cesium strontium titanium iodide (CsSrTiI6) (#1)
functional: HSE
calculated least direct gap: 2.38 eV
calculated band gap with spin-orbit coupling: 2.32 eV

francium potassium lanthanum fluoride (Fr2KLaF6) (#225)
functional: r²SCAN
calculated least direct gap: 6.66 eV
calculated band gap with spin-orbit coupling: 6.57 eV
calculated least direct gap with spin-orbit coupling: 6.57 eV

K2Zr2O5 (Pnna)
functional: HSE
calculated least direct gap: 5.62 eV
calculated band gap with spin-orbit coupling: 5.62 eV

FrIn(SeO4)2 (#147)
functional: r²SCAN
calculated least direct gap: 3.90 eV
calculated band gap with spin-orbit coupling: 3.71 eV
calculated least direct gap with spin-orbit coupling: 3.87 eV

CaFeSiO5 (#15)
functional: HSE
calculated least direct gap: 1.02 eV

manganese scandium selenide (Mn3Sc3Se8) (#166)
functional: HSE
calculated least direct gap: 0.76 eV

hafnium tin sulfide (Hf3Sn2S8) (#12)
functional: r²SCAN
calculated least direct gap: 1.18 eV
calculated band gap with spin-orbit coupling: 0.87 eV

Al(NH3)3Cl3 (#2)
functional: HSE
calculated least direct gap: 6.55 eV
calculated band gap with spin-orbit coupling: 6.45 eV

iron platinum indium oxide (FePtInO5) (#8)
functional: r²SCAN+U
calculated least direct gap: 1.72 eV

calcium beryllium plutonium nitride (CaBePu2N4) (#63)
functional: HSE
calculated least direct gap: 0.71 eV

V2OF7 (Cm)
functional: HSE
calculated least direct gap: 3.58 eV

BiTeCl (#186)
functional: r²SCAN0
calculated least direct gap: 2.78 eV
experiment: band gap = 0.77 eV (an absorption edge that doping may raise slightly, at 5 K, by infrared transmission, on thin flakes)